DFT results

[r²SCAN, quasi-harmonic to first order, at constant pressure, with the electrons' part, if any] Zn₂GdBaGe₂ (space group P6₃/mmc, #194): Cp(300 K) from r2SCAN = 148.2 J/(mol K)
[r²SCAN, quasi-harmonic to first order, at constant pressure, with the electrons' part, if any] ScLuO₃ (space group R3̄, #148): Cp(300 K) from r2SCAN = 99.5 J/(mol K)
[r²SCAN, quasi-harmonic to first order, at constant pressure, with the electrons' part, if any] face-centered cubic Tm: Cp(300 K) from r2SCAN = 25.9 J/(mol K) [measured: Tm (P63/mmc): heat capacity = 27 J/(mol K) (298.15 K, evaluated compilation)]
[r²SCAN, quasi-harmonic to first order, at constant pressure, with the electrons' part, if any] olivine-type Cd₂GeO₄ (space group Pnma, #62): Cp(300 K) from r2SCAN = 140.0 J/(mol K)
[r²SCAN, quasi-harmonic to first order, at constant pressure, with the electrons' part, if any] YAlO3 (space group Pnma): Cp(300 K) from r2SCAN = 91.5 J/(mol K) [measured: heat capacity = 91.3 J/(mol K) (298 K, quoted from Aggarwal et al.)]
[r²SCAN, quasi-harmonic to first order, at constant pressure, with the electrons' part, if any] alpha-Ta₂C (space group P3̄m1, #164): Cp(300 K) from r2SCAN = 60.3 J/(mol K) [measured: heat capacity = 60.95 J/(mol K) (298.15 K)]
[r²SCAN, quasi-harmonic to first order, at constant pressure, with the electrons' part, if any] K₂Al₂O₇H₆ (space group Aea2, #41): Cp(300 K) from r2SCAN = 253 J/(mol K)
[r²SCAN, quasi-harmonic to first order, at constant pressure, with the electrons' part, if any] Al₂BeO₄ (space group Pnma, #62): Cp(300 K) from r2SCAN = 105.7 J/(mol K) [measured: heat capacity = 105.4 J/(mol K) (298.15 K, evaluated compilation)]